Calculated properties

1. BaSrCaS3 (C2/m): rev-vdW-DF2 atomic volume 27.6 A^3/atom
2. Ba2PdBr6 (P21/c): r²SCAN+rVV10 atomic volume 32.1 A^3/atom
3. orthorhombic Ru₂PuSi₂ (No. 69), +1.2% biaxial strain in the (001) plane: DFT-r2SCAN (remark: not the ground state) atomic volume 17.0 A^3/atom
4. tetragonal Cu₅Ag (No. 123): EAM (force field) atomic volume 12.8 A^3/atom
5. orthorhombic ScGaIn₄As₆ (No. 25): DFT-PBEsol atomic volume 27.2 A^3/atom
6. tetragonal TiZrSr₂N₄ (No. 99): r²SCAN+SOC atomic volume 15.7 A^3/atom
7. tetragonal SnCuV₂ (No. 123): DFT-r2SCAN atomic volume 15.3 A^3/atom
8. rhombohedral cesium dichlorobromide (CsBrCl₂) (No. 166): DFT-PBEsol atomic volume 32.1 A^3/atom
9. triclinic SnHf₃Sr₄O₁₂ (No. 2): DFT-r2SCAN atomic volume 13.6 A^3/atom
10. HgW2Se2S2 (R-3m): DFT-r2SCAN atomic volume 21.5 A^3/atom
11. tetragonal ZnSr₅ (No. 123): DFT-r2SCAN atomic volume 46.5 A^3/atom
12. rhombohedral lead titanate (PbTiO₃) (No. 160): r²SCAN+rVV10 atomic volume 12.4 A^3/atom; vs experimental value: PbTiO3 (P4mm): volume = 12.62 Å³/atom (298 K, diffraction)
13. CaScB4 (P6/mmm): DFT-r2SCAN atomic volume 11.1 A^3/atom
14. orthorhombic Al₂In₃P₂As₃ (No. 44): DFT-r2SCAN atomic volume 25.0 A^3/atom
15. Ti3In2Al (P4/mmm): rMS-RPBEl atomic volume 18.2 A^3/atom
16. tetragonal silicon tetrachloride (SiCl₄) (No. 121): DFT (LDA) atomic volume 24.6 A^3/atom